Calculated properties

DFT (r2SCAN) run on As2 Cs1 Mg2 Na1 in P4mm, No. 99 (remark: without LO-TO splitting) finished: highest Γ-point phonon frequency = 303 1/cm
SevenNet-0 (machine-learned potential) run on C1 Hf4 P1 Si2 in P-3m1, No. 164 (remark: without LO-TO splitting) finished: highest Γ-point phonon frequency = 462 1/cm
PET-OMat-S (machine-learned potential) run on C2 Ta1 Ti2 V1 in Cm, No. 8 (remark: without LO-TO splitting) finished: highest Γ-point phonon frequency = 713 1/cm
hybrid DFT (HSE06) run on Al2 In2 P3 Sb1 in R3m, No. 160 (remark: without LO-TO splitting) finished: highest Γ-point phonon frequency = 441 1/cm
r2SCAN+D3(BJ) run on tetragonal scheelite BiVO4 in I41/a, +1% uniaxial strain along [001] (remark: without LO-TO splitting) finished: highest Γ-point phonon frequency = 829 1/cm; vs experimental value: unstrained BiVO4 (monoclinic scheelite (clinobisvanite), C2/c): highest zone-centre phonon 826 cm⁻¹ (powder, Raman spectroscopy)
DFT (PBEsol) run on Cd2 La1 in Fd-3m, No. 227 (remark: without LO-TO splitting) finished: highest Γ-point phonon frequency = 168 1/cm
r2SCAN+U run on Bi2 Co1 O6 Sn1 in P2₁/c, No. 14 (remark: without LO-TO splitting) finished: highest Γ-point phonon frequency = 599 1/cm
DFT (r2SCAN) run on Ba1 Cd1 O2 in Pnma, No. 62 (remark: without LO-TO splitting) finished: highest Γ-point phonon frequency = 484 1/cm